In2IrSr (space group Cmcm) by r2SCAN => F_vib including zero-point energy at 50 K 19 meV/atom, F_vib including zero-point energy at 100 K 12 meV/atom, F_vib including zero-point energy at 200 K -16 meV/atom, F_vib including zero-point energy at 298 K -56 meV/atom, F_vib including zero-point energy at 600 K -222 meV/atom, F_vib including zero-point energy at 1000 K -503 meV/atom
IrAlBr6 (space group C2) by HSE06 => computed band gap energy E_g of the free-standing monolayer 3.58 eV
Au8Co (space group I4/mmm) by r2SCAN-L (remark: not the ground state; doubtful) => average DOS within approximately ±0.2 eV of the Fermi level 0.943 states/eV per atom, spin polarization near the Fermi level -73.26 %, max. atomic spin moment m_s 1.839 Bohr magnetons
CN6O (space group Pnma), P = 2 GPa by r2SCAN+D3(BJ) => longest N–X distance (X = first-shell neighbor) 1.395 Å, ΔV/V -11.23 %
Zn2TaN3 (space group Cmc21) by HSE06 => computed minimum direct band gap 3.67 eV, bandgap calculated with spin–orbit coupling (SOC) 3.58 eV, density ρ 7.71 g/cm³, energy relative to competing phases -66 meV/atom; vs measured: Zn2TaN3 (alloy, P63mc): band gap 2.4 eV (film, UV-Vis absorption)
Ni2CdRb3F9 (space group P-3m1) by r2SCAN+U => Neel temperature 58 K, mean-field critical temperature 113 K, Curie-Weiss temperature θ_CW -126 K, magnon bandwidth 28 meV, maximum magnon velocity 10 km s⁻¹, velocity of the slowest spin waves 6.8 km s⁻¹
AgAsF7 (space group Imma) by r2SCAN and HSE06 => band center of the strongest IR absorption 529 cm^-1, I_IR of the strongest band 599 km/mol, IR intensity summed over all modes 2281 km/mol, highest polar longitudinal optical phonon frequency 774 cm^-1
Al2CoSi2 (space group C2/m) by r2SCAN => compression modulus 135 GPa
C10H10CdCl2N2 (space group P21/c) by r2SCAN+rVV10 shifted to the HSE06 gap => refractive index at 589 nm for light polarized at 19° to a 1.61, real part of the refractive index for E ∥ b at 589 nm 1.87, principal index of refraction at λ = 589 nm with vibration direction 25° from c 1.88
GaRhSr (space group P4/nmm) by PBEsol => average DOS within approximately ±0.2 eV of the Fermi level 0.317 states/eV per atom, shear modulus (VRH average) 28.58 GPa, E_VRH 69.67 GPa, elastic tensor component C11 108.1 GPa, elastic tensor component C12 37.95 GPa, elastic tensor component C13 22.01 GPa
AlInSe2S (space group Cc) by r2SCAN => V/N 26.6 Å^3/atom
Cs2LiLaF6 (space group Fm-3m) by HSE06 => computed band gap 9.19 eV
MoV10 (space group C2/m) by r2SCAN => logarithmic derivative of the magnetic moment with respect to volume 11.2
cubic Laves phase Ir2Sc, at the lattice parameters of UIr2 by PBEsol => average DOS within approximately ±0.2 eV of the Fermi level 0.753 states/eV per atom, shear modulus (VRH average) 94.77 GPa, E_VRH 244.5 GPa, elastic tensor component C11 287.3 GPa, elastic tensor component C12 147.5 GPa, elastic tensor component C44 116.2 GPa
TaSe3 (space group P2_1/m) by optB86b-vdW => net magnetic moment μ 0.00 Bohr magnetons per atom
K2RhOs3O12 (space group R-3m) by r2SCAN => Fermi-level density of states g(E_F) in the presence of SOC 0.40 per eV per atom, cohesive energy with SOC 4.84 eV per atom